First-principles data

r2SCAN meta-GGA predicts that AlGeO₅Y (Pbam, #55) (at a temperature of 300 K) has a κ_lat of 11 W/mK, an isotopically pure κph of 11 W/mK, a lattice contribution to the thermal conductivity with 100 nm grains of 6.7 W/mK, a lattice thermal diffusivity αL of 4.0 mm²/s, a ρc_v of 2.76 MJ/(m³ K) and a heat-capacity-weighted relative anharmonic linewidth (% of phonon frequency) of 1.2. r2SCAN meta-GGA predicts that CdGeN₂ (I-42d, #122) (at a temperature of 600 K) has a κ_lat of 12 W/mK, an isotopically pure κph of 12 W/mK, a lattice contribution to the thermal conductivity with 100 nm grains of 5.4 W/mK, a lattice thermal diffusivity αL of 4.1 mm²/s, a ρc_v of 2.90 MJ/(m³ K) and a heat-capacity-weighted relative anharmonic linewidth (% of phonon frequency) of 1.6. r2SCAN meta-GGA predicts that Li₈O₆Pu (R-3, #148) (at a temperature of 300 K) has a κ_lat of 3.5 W/mK, an isotopically pure κph of 3.5 W/mK, a lattice contribution to the thermal conductivity with 100 nm grains of 2.7 W/mK, a lattice thermal diffusivity αL of 1.1 mm²/s, a ρc_v of 3.24 MJ/(m³ K) and a heat-capacity-weighted relative anharmonic linewidth (% of phonon frequency) of 6.4. r2SCAN meta-GGA gives Sr2Ga2SiO7 (P21) (at 300 K) a lattice thermal conductivity κL in the a direction of 2.4 W/mK, a lattice thermal conductivity along the b axis of 2.8 W/mK and a lattice thermal conductivity along the c axis of 2.5 W/mK. r2SCAN meta-GGA predicts that CaO₅Si₂ (P-1, #2) (at a temperature of 600 K) has a lattice thermal conductivity κL in the a direction of 2.9 W/mK, a lattice thermal conductivity along the b axis of 4.9 W/mK and a lattice thermal conductivity along the c axis of 3.9 W/mK. r2SCAN meta-GGA gives NaInW2O8 (P2/c) (at 600 K) a lattice thermal conductivity κL in the a direction of 1.2 W/mK, a lattice thermal conductivity along the b axis of 1.6 W/mK and a lattice thermal conductivity along the c axis of 3.0 W/mK. r2SCAN+U+rVV10 predicts that CoMnO₄ (Pmc2₁, #26) (at a temperature of 600 K) has a κ_lat of 46 W/mK, an isotopically pure κph of 46 W/mK, a lattice contribution to the thermal conductivity with 100 nm grains of 32 W/mK, a lattice thermal diffusivity αL of 13 mm²/s, a ρc_v of 3.67 MJ/(m³ K) and a heat-capacity-weighted relative anharmonic linewidth (% of phonon frequency) of 0.79. r2SCAN meta-GGA gives ordered K₀.₅Na₀.₅VO₃ (C2/c, #15) (at a temperature of 300 K) a lattice thermal conductivity κL in the a direction of 1.6 W/mK, a lattice thermal conductivity along the b axis of 1.3 W/mK and a lattice thermal conductivity along the c axis of 2.7 W/mK. r2SCAN meta-GGA predicts that kyanite-type Al2GeO5 (P-1) (at 600 K) has a lattice thermal conductivity κL in the a direction of 10 W/mK, a lattice thermal conductivity along the b axis of 8.6 W/mK and a lattice thermal conductivity along the c axis of 10 W/mK. r2SCAN meta-GGA gives tetragonal zircon BiVO4 (I41/amd) (at 300 K) a κ_lat of 1.8 W/mK, an isotopically pure κph of 1.8 W/mK, a lattice contribution to the thermal conductivity with 100 nm grains of 1.6 W/mK, a lattice thermal diffusivity αL of 0.82 mm²/s, a ρc_v of 2.24 MJ/(m³ K) and a heat-capacity-weighted relative anharmonic linewidth (% of phonon frequency) of 6.6. As measured, BiVO4 (C2/c) has a thermal conductivity of 1.74 W/(m K) (polycrystal, 96% dense, 295 K, laser flash diffusivity with DSC heat capacity). r2SCAN+rVV10 predicts that Al₂Te₆Zn₃ (R3, #146) (at a temperature of 600 K) has a κ_lat of 2.2 W/mK, an isotopically pure κph of 2.3 W/mK, a lattice contribution to the thermal conductivity with 100 nm grains of 1.4 W/mK, a lattice thermal diffusivity αL of 1.6 mm²/s, a ρc_v of 1.37 MJ/(m³ K) and a heat-capacity-weighted relative anharmonic linewidth (% of phonon frequency) of 3.2. r2SCAN+U+rVV10 predicts that ClCrO (Pmmn, #59) (at a temperature of 300 K) has a lattice thermal conductivity κL in the a direction of 48 W/mK, a lattice thermal conductivity along the b axis of 35 W/mK and a lattice thermal conductivity along the c axis of 1.9 W/mK. Experimentally, ClCrO (Pmmn) has a thermal conductivity of 21.6 W/(m K) (single crystal, in the basal plane, 300 K, frequency-domain thermoreflectance) and a thermal conductivity of 2.18 W/(m K) (single crystal, along c, 300 K, frequency-domain thermoreflectance). r2SCAN meta-GGA predicts that half-Heusler PdSnTi (F-43m, #216) (at a temperature of 300 K) has a κ_lat of 15 W/mK, an isotopically pure κph of 15 W/mK, a lattice contribution to the thermal conductivity with 100 nm grains of 7.0 W/mK, a lattice thermal diffusivity αL of 7.3 mm²/s, a ρc_v of 1.99 MJ/(m³ K) and a heat-capacity-weighted relative anharmonic linewidth (% of phonon frequency) of 0.57. r2SCAN meta-GGA predicts that ZnO (R3m) (at 300 K) has a κ_lat of 41 W/mK, an isotopically pure κph of 45 W/mK, a lattice contribution to the thermal conductivity with 100 nm grains of 19 W/mK, a lattice thermal diffusivity αL of 14 mm²/s, a ρc_v of 2.81 MJ/(m³ K) and a heat-capacity-weighted relative anharmonic linewidth (% of phonon frequency) of 0.74. As measured, ZnO (P63mc) has a thermal conductivity of 54 W/(m K) (300 K, handbook value). r2SCAN meta-GGA gives ST12 Ge (at a temperature of 600 K) a lattice thermal conductivity κL in the a direction of 9.1 W/mK, a lattice thermal conductivity along the b axis of 9.1 W/mK and a lattice thermal conductivity along the c axis of 6.5 W/mK. r2SCAN meta-GGA gives Ba₃Ge₆N₄O₉ (P3, #143) (at a temperature of 300 K) a lattice thermal conductivity κL in the a direction of 1.8 W/mK, a lattice thermal conductivity along the b axis of 1.8 W/mK and a lattice thermal conductivity along the c axis of 1.3 W/mK. r2SCAN meta-GGA gives AcHS (P6₃/mmc, #194) (at a temperature of 600 K) a lattice thermal conductivity κL in the a direction of 3.8 W/mK, a lattice thermal conductivity along the b axis of 3.8 W/mK and a lattice thermal conductivity along the c axis of 3.4 W/mK. r2SCAN+U predicts that MgMnO₄Si (Pnma, #62) (at a temperature of 600 K) has a κ_lat of 3.2 W/mK, an isotopically pure κph of 3.2 W/mK, a lattice contribution to the thermal conductivity with 100 nm grains of 2.8 W/mK, a lattice thermal diffusivity αL of 0.96 mm²/s, a ρc_v of 3.35 MJ/(m³ K) and a heat-capacity-weighted relative anharmonic linewidth (% of phonon frequency) of 3.8. r2SCAN+rVV10 predicts that BaBi₂Mg₂ (P-3m1, #164) (at a temperature of 300 K) has a κ_lat of 7.2 W/mK, an isotopically pure κph of 7.3 W/mK, a lattice contribution to the thermal conductivity with 100 nm grains of 4.6 W/mK, a lattice thermal diffusivity αL of 6.1 mm²/s, a ρc_v of 1.18 MJ/(m³ K) and a heat-capacity-weighted relative anharmonic linewidth (% of phonon frequency) of 0.70. r2SCAN meta-GGA predicts that B20 FeGe (P2₁3, #198) (at a temperature of 600 K) has a κ_lat of 2.7 W/mK, an isotopically pure κph of 2.7 W/mK, a lattice contribution to the thermal conductivity with 100 nm grains of 2.2 W/mK, a lattice thermal diffusivity αL of 0.87 mm²/s, a ρc_v of 3.09 MJ/(m³ K) and a heat-capacity-weighted relative anharmonic linewidth (% of phonon frequency) of 2.8. r2SCAN meta-GGA gives In₄MnS₈Sn (R3m, #160) (at a temperature of 300 K) (remark: metallic, and in good metals electrons carry most of the heat; the lattice part leaves out scattering by electrons, so may be too high) a lattice thermal conductivity κL in the a direction of 2.3 W/mK, a lattice thermal conductivity along the b axis of 2.3 W/mK and a lattice thermal conductivity along the c axis of 1.9 W/mK. r2SCAN meta-GGA predicts that Al₄As₂BaO₁₂ (I4/m, #87) (at a temperature of 600 K) has a κ_lat of 5.9 W/mK, an isotopically pure κph of 5.9 W/mK, a lattice contribution to the thermal conductivity with 100 nm grains of 4.6 W/mK, a lattice thermal diffusivity αL of 1.6 mm²/s, a ρc_v of 3.56 MJ/(m³ K) and a heat-capacity-weighted relative anharmonic linewidth (% of phonon frequency) of 1.8. r2SCAN+rVV10 predicts that Mn2PtS6 (C2/m) (at 600 K) has a κ_lat of 15 W/mK, an isotopically pure κph of 16 W/mK, a lattice contribution to the thermal conductivity with 100 nm grains of 9.5 W/mK, a lattice thermal diffusivity αL of 7.4 mm²/s, a ρc_v of 2.10 MJ/(m³ K) and a heat-capacity-weighted relative anharmonic linewidth (% of phonon frequency) of 0.80. r2SCAN+rVV10 gives In₂S₅Zn₂ (P6₃mc, #186) (at a temperature of 300 K) a lattice thermal conductivity κL in the a direction of 4.2 W/mK, a lattice thermal conductivity along the b axis of 4.2 W/mK and a lattice thermal conductivity along the c axis of 1.7 W/mK. r2SCAN+rVV10 predicts that Ga₂MgS₂Se₂ (R-3m, #166) (at a temperature of 300 K) has a κ_lat of 13 W/mK, an isotopically pure κph of 14 W/mK, a lattice contribution to the thermal conductivity with 100 nm grains of 7.2 W/mK, a lattice thermal diffusivity αL of 7.9 mm²/s, a ρc_v of 1.68 MJ/(m³ K) and a heat-capacity-weighted relative anharmonic linewidth (% of phonon frequency) of 1.2. r2SCAN meta-GGA predicts that RbAuO2 (Cmcm) (at 600 K) has a κ_lat of 2.1 W/mK, an isotopically pure κph of 2.1 W/mK, a lattice contribution to the thermal conductivity with 100 nm grains of 2.0 W/mK, a lattice thermal diffusivity αL of 1.2 mm²/s, a ρc_v of 1.81 MJ/(m³ K) and a heat-capacity-weighted relative anharmonic linewidth (% of phonon frequency) of 7.2. r2SCAN+rVV10 predicts that ordered BaSe₁.₅S₀.₅ (P1, #1) (at a temperature of 300 K) has a lattice thermal conductivity κL in the a direction of 1.7 W/mK, a lattice thermal conductivity along the b axis of 1.6 W/mK and a lattice thermal conductivity along the c axis of 1.9 W/mK. r2SCAN meta-GGA gives BaGe₂O₇Zr (C2, #5) (at a temperature of 600 K) a κ_lat of 2.1 W/mK, an isotopically pure κph of 2.1 W/mK, a lattice contribution to the thermal conductivity with 100 nm grains of 1.9 W/mK, a lattice thermal diffusivity αL of 0.81 mm²/s, a ρc_v of 2.62 MJ/(m³ K) and a heat-capacity-weighted relative anharmonic linewidth (% of phonon frequency) of 4.3. r2SCAN+rVV10 predicts that ordered ZnSnSb₁.₅P₀.₅ (C2, #5) (at a temperature of 600 K) has a lattice thermal conductivity κL in the a direction of 4.5 W/mK, a lattice thermal conductivity along the b axis of 4.9 W/mK and a lattice thermal conductivity along the c axis of 4.7 W/mK. r2SCAN meta-GGA gives C₂LaLiO₆ (C2/c, #15) (at a temperature of 300 K) a lattice thermal conductivity along the b axis of 2.0 W/mK. r2SCAN meta-GGA gives Sc4Se5S (C2/m) (at 300 K) a κ_lat of 3.5 W/mK, an isotopically pure κph of 3.6 W/mK, a lattice contribution to the thermal conductivity with 100 nm grains of 2.4 W/mK, a lattice thermal diffusivity αL of 2.1 mm²/s, a ρc_v of 1.64 MJ/(m³ K) and a heat-capacity-weighted relative anharmonic linewidth (% of phonon frequency) of 1.9. r2SCAN+rVV10 predicts that ordered MoSe₁.₅S₀.₅ (P-6m2, #187) (at a temperature of 300 K) has a lattice thermal conductivity κL in the a direction of 60 W/mK, a lattice thermal conductivity along the b axis of 60 W/mK and a lattice thermal conductivity along the c axis of 1.6 W/mK.